Computed values

| compound | symmetry | system | functional | remark | highest phonon wavenumber at q = 0 (without LO–TO splitting) [1/cm] | experimental value |
|---|---|---|---|---|---|---|
| Nb₂TiSnS₈ | No. 2 | -1.5% uniaxial strain along [001] | r²SCAN+D3(BJ) | without LO-TO splitting | 351 | - |
| TaVPt₂Al₂ | No. 115 | - | DFT-LDA | without LO-TO splitting | 346 | - |
| TaV₂N₃ | No. 123 | - | MACE-MPA-0 (machine-learned potential) | without LO-TO splitting | 512 | - |
| Cu₃(SeO₃)₂Cl₂ | No. 12 | - | r²SCAN+rVV10 | without LO-TO splitting | 844 | - |
| brucite Mg(OH)₂ | No. 164 | - | DFT-LDA | without LO-TO splitting | 3639 | highest zone-centre phonon = 3697 cm⁻¹ (brucite, powder, FTIR) |
| HgGaBr₄ | No. 2 | - | r²SCAN+D3(BJ) | without LO-TO splitting | 295 | - |
| Pb₂MgNSb | No. 123 | - | PET-OMat-S (machine-learned potential) | without LO-TO splitting | 633 | - |
| LiCdP | No. 166 | - | DFT (PBEsol) | without LO-TO splitting | 351 | - |
| In₅NP₂As₂ | No. 160 | at 3 GPa | r2SCAN meta-GGA | without LO-TO splitting | 526 | - |
| LuPt2Si2 | I4/mmm | - | PET-OMat-S (machine-learned potential) | without LO-TO splitting | 475 | - |
| HfTiN₂S | No. 107 | - | AM05 | without LO-TO splitting | 671 | - |